At the DFT (PBEsol) level, TaNi4H4 (space group I4/m) shows a volume of 7.5 Å³/atom.
According to OFR2, ordered Mg0.25Hg0.75Te (space group R3m, No. 160) has a volume of 34.3 Å³/atom.
At the r2SCAN meta-GGA level, RhTi6S12 (space group C2/m, No. 12) shows a volume of 18.2 Å³/atom.
According to r2SCAN meta-GGA, YPd2Au6 (space group C2/m, No. 12) has a volume of 17.8 Å³/atom.
According to r2SCAN meta-GGA, Zn2CdS3 (space group Cmc2_1, No. 36) has a volume of 21.4 Å³/atom.
According to r²SCANh, ordered Zr0.5Ti0.5F3 (space group Fm-3m, No. 225) has a volume of 17.4 Å³/atom. When it is measured, the volume is 17.29 Å³/atom (diffraction).
At the r²SCAN+rVV10 level, a disordered solid solution of WSe0.233Te1.767 (space group P6_3/mmc, No. 194) shows a volume of 25.2 Å³/atom.
At the r²SCAN+D3(BJ) level, SnS2 (space group P-6m2, No. 187) shows a volume of 25.5 Å³/atom.